rVV10 run on bismuth gallium oxide Bi2Ga4O9 [Pbam] finished: theoretical band gap = 2.63 eV [expt.: band gap = 2.75 eV (powder)]
r2SCAN+rVV10 run on silver ruthenium chloride Ag3RuCl8 [R-3m] finished: theoretical band gap = 0.00 eV
LDA run on InSb3S6 [Cmc21] finished: theoretical band gap = 1.29 eV
LAK run on InAlO3 [Pm-3m] finished: theoretical band gap = 0.00 eV
HSE06 run on Ag6GeSO8 [I41/amd], biaxially strained by +0.5% in the (001) plane finished: theoretical band gap = 0.78 eV
HSE06 run on intermetallic LuGa2Al2 [I4/mmm], under biaxial strain of +2% in the (001) plane, other dimensions fixed finished: theoretical band gap = 0.00 eV
LDA run on Y3Sb2Se [Immm] finished: theoretical band gap = 0.00 eV
HSE06 run on scandium zirconium zinc nitride ScZr2ZnN [P4/mmm] finished: theoretical band gap = 0.00 eV
HSE06 run on scandium tungsten nitride ScWN3 [P21/m] finished: theoretical band gap = 2.10 eV
r2SCAN+U run on cesium thallium neptunium chloride CsTl2NpCl6 [P21/c] finished: theoretical band gap = 2.81 eV
HSE06 run on PtTiMoS6 [P3m1] finished: theoretical band gap = 0.00 eV
HSE06 run on Cs3Ag2Cl2Br3 [I4/mmm] finished: theoretical band gap = 3.57 eV
HSE06 run on Rh2ZnAl [Fm-3m], +2% uniaxial strain along [001], other dimensions held finished: theoretical band gap = 0.00 eV
HSE06 run on bismuth manganese gallium oxide Bi12MnGa11O48 [Cmmm] finished: theoretical band gap = 0.00 eV
HSE06 run on potassium mercury tin oxide K2HgSnO4 [C2] finished: theoretical band gap = 2.72 eV
PBEsol run on intermetallic Zn2InSn2 [I4/mmm] finished: theoretical band gap = 0.00 eV
DD-r2SCANH run on In3Ga2P4As [Imm2], -1.5% biaxial strain in the (001) plane, other dimensions held finished: theoretical band gap = 1.61 eV
PBEsol run on indium gallium aluminum phosphide InGaAlP3 [P3m1], biaxially strained by +0.5% in the (0001) plane finished: theoretical band gap = 1.04 eV
DD-PBE0 run on AlSiCN [P3m1] finished: theoretical band gap = 4.60 eV
HSE06 run on calcium lead bromide CaPb3Br8 [R-3m] finished: theoretical band gap = 3.43 eV
DD-PBE0+SOC run on HgZn3S2Se2 [Pm], +3% [100] uniaxial strain, lateral dimensions fixed finished: theoretical band gap = 1.57 eV
HSE06 run on Tl3V2F7 [I4/mmm] finished: theoretical band gap = 1.98 eV
HSE06 run on potassium sodium manganese hydride KNaMnH9 [Pnma] finished: theoretical band gap = 5.53 eV
HSE12s run on ordered GaP0.75As0.25 [R-3m], keeping the In4P3As lattice finished: theoretical band gap = 0.00 eV [expt.: GaP0.75As0.25 (alloy, F-43m): band gap = 2.12 eV (300 K, indirect, single-crystal epitaxial film, optical measurement)]